DFT results

1. dimorphite (As4S3) (space group Pnma): r²SCAN unit cell dimension a 9.403 Å, b-axis length 8.267 Å, lattice parameter c 10.547 Å [expt.: a = 9.12, b = 7.99, c = 10.1 Å (diffraction, on the paper's own axes)]
2. delta′-Ti2N (space group I41/amd): r²SCAN unit cell dimension a 4.135 Å, lattice parameter c 8.863 Å, density ρ 4.811 g/cm^3, mean NN distance 2.052 Å [expt.: a = 4.198, c = 8.591 Å (delta', ThSi2 type, 298 K, composition about 38 at.% N); Ti2N (P42/mnm): density = 4.91 g/cm³ (X-ray density)]